Simulation summary

Crystal  Space group  measured  Method  Remark  Result
Cu<sub>6</sub>NAsBi<sub>2</sub>  Fm-3m, cubic  -  MACE-MPA-0 (machine-learned potential)  -  elastic stiffness coefficient c<sub>11</sub> 126.8 GPa; elastic stiffness coefficient c<sub>12</sub> 54.89 GPa; elastic stiffness coefficient c<sub>44</sub> -9.71 GPa
intermetallic Ni<sub>3</sub>Cu<sub>2</sub>Ga  P-3m1, trigonal  -  PBEsol  doubtful: the cell is unstable against strain in DFT  elastic stiffness coefficient c<sub>11</sub> 327.5 GPa; elastic stiffness coefficient c<sub>12</sub> 155.3 GPa; elastic stiffness coefficient c<sub>13</sub> 100.5 GPa; elastic stiffness coefficient c<sub>33</sub> 379.5 GPa; elastic stiffness coefficient c<sub>44</sub> 34.80 GPa
intermetallic ZrPdAl  P6<sub>3</sub>/mmc, hexagonal  -  EAM (force field)  -  elastic stiffness coefficient c<sub>11</sub> 165.2 GPa; elastic stiffness coefficient c<sub>12</sub> 143.4 GPa; elastic stiffness coefficient c<sub>13</sub> 73.60 GPa; elastic stiffness coefficient c<sub>33</sub> 222.5 GPa; elastic stiffness coefficient c<sub>44</sub> -2.21 GPa
intermetallic WRuCu  I4mm, tetragonal  -  MACE-MPA-0 (machine-learned potential)  doubtful: the cell is unstable against strain in DFT  elastic stiffness coefficient c<sub>11</sub> 242.3 GPa; elastic stiffness coefficient c<sub>12</sub> 273.4 GPa; elastic stiffness coefficient c<sub>13</sub> 219.8 GPa; elastic stiffness coefficient c<sub>33</sub> 433.9 GPa; elastic stiffness coefficient c<sub>44</sub> 109.9 GPa
orthorhombic potassium cyanide  Pmmn, orthorhombic  -  vdW-DF2  in the model cell's axes, which needn't be the real crystal's  elastic stiffness coefficient c<sub>11</sub> 29.4 GPa; elastic stiffness coefficient c<sub>12</sub> 3.6 GPa; elastic stiffness coefficient c<sub>13</sub> 21.8 GPa; elastic stiffness coefficient c<sub>33</sub> 43.0 GPa; elastic stiffness coefficient c<sub>44</sub> 1.8 GPa; elastic stiffness coefficient c<sub>66</sub> 4.4 GPa
strontium palladium bromide (SrPdBr<sub>6</sub>)  R-3m, rhombohedral  -  PBEsol  -  elastic stiffness coefficient c<sub>11</sub> 10.02 GPa; elastic stiffness coefficient c<sub>12</sub> 6.09 GPa; elastic stiffness coefficient c<sub>13</sub> 12.78 GPa; elastic stiffness coefficient c<sub>33</sub> 49.00 GPa; elastic stiffness coefficient c<sub>44</sub> 15.10 GPa
brucite (magnesium hydroxide)  -  C11 = 156.7 GPa (brucite, trigonal, single crystal, 300 K, Brillouin scattering), C12 = 44.4 GPa (brucite (CdI2-type, trigonal), single crystal, 300 K, Brillouin spectroscopy), C13 = 12 GPa (brucite, trigonal, single crystal, 300 K, Brillouin scattering), C33 = 46.3 GPa (brucite, trigonal, single crystal, 300 K, Brillouin scattering), C44 = 21.7 GPa (brucite, trigonal, single crystal, 300 K, Brillouin scattering)  revPBE  from a calculation that gave no moduli  elastic stiffness coefficient c<sub>11</sub> 116 GPa; elastic stiffness coefficient c<sub>12</sub> 32.2 GPa; elastic stiffness coefficient c<sub>13</sub> 0.7 GPa; elastic stiffness coefficient c<sub>33</sub> 0.3 GPa; elastic stiffness coefficient c<sub>44</sub> 4.8 GPa; elastic stiffness coefficient c<sub>66</sub> 41.9 GPa
TaSiCSn  R3m, rhombohedral  -  PET-OMat-S (machine-learned potential)  doubtful: the cell is unstable against strain in DFT  elastic stiffness coefficient c<sub>11</sub> 129.3 GPa; elastic stiffness coefficient c<sub>12</sub> 105.5 GPa; elastic stiffness coefficient c<sub>13</sub> 85.56 GPa; elastic stiffness coefficient c<sub>33</sub> 300.1 GPa; elastic stiffness coefficient c<sub>44</sub> -67.09 GPa
copper strontium selenide (Cu<sub>2</sub>SrSe<sub>2</sub>)  P-3m1, trigonal  -  r2SCAN  doubtful: the cell is unstable against strain in DFT  elastic stiffness coefficient c<sub>11</sub> 113.8 GPa; elastic stiffness coefficient c<sub>12</sub> 42.16 GPa; elastic stiffness coefficient c<sub>13</sub> 39.64 GPa; elastic stiffness coefficient c<sub>33</sub> 121.0 GPa; elastic stiffness coefficient c<sub>44</sub> -16.86 GPa
beta-GaS  P63/mmc  C11 = 157 GPa (β, single crystal, Brillouin scattering), C12 = 33 GPa (295 K, ultrasound), C13 = 14.3 GPa (single crystal), C33 = 36.4 GPa (β, neutron scattering), C44 = 9.96 GPa, C66 = 44.3 GPa (Brillouin scattering by Polian et al.)  AM05  it relaxed far from the starting structure; from a calculation that gave no moduli  elastic stiffness coefficient c<sub>11</sub> 79.9 GPa; elastic stiffness coefficient c<sub>12</sub> 18.3 GPa; elastic stiffness coefficient c<sub>13</sub> 0.7 GPa; elastic stiffness coefficient c<sub>33</sub> 3.4 GPa; elastic stiffness coefficient c<sub>44</sub> 0.0 GPa; elastic stiffness coefficient c<sub>66</sub> 30.8 GPa
K<sub>2</sub>PdBr<sub>6</sub> (potassium hexabromopalladate(IV))  R-3, rhombohedral  -  rev-vdW-DF2  doubtful: the cell is unstable against strain in DFT  elastic stiffness coefficient c<sub>11</sub> 20.90 GPa; elastic stiffness coefficient c<sub>12</sub> 18.94 GPa; elastic stiffness coefficient c<sub>13</sub> 13.90 GPa; elastic stiffness coefficient c<sub>33</sub> 27.46 GPa; elastic stiffness coefficient c<sub>44</sub> 2.95 GPa
magnesium indium lead chloride (MgIn<sub>2</sub>PbCl<sub>6</sub>)  R3, rhombohedral  -  PET-MAD-S 1.6 (machine-learned potential)  -  elastic stiffness coefficient c<sub>11</sub> 34.03 GPa; elastic stiffness coefficient c<sub>12</sub> 31.12 GPa; elastic stiffness coefficient c<sub>13</sub> 16.98 GPa; elastic stiffness coefficient c<sub>33</sub> 19.33 GPa; elastic stiffness coefficient c<sub>44</sub> 5.02 GPa